optB88-vdW run on tetradymite-type Sb2SeTe2 (space group R-3m) (remark: doubtful: the gap is so narrow that the bands may be crossed or inverted) finished: calculated smallest direct gap = 0.047 eV [experiment: band gap 0.34 eV (296 K, optical transmission)]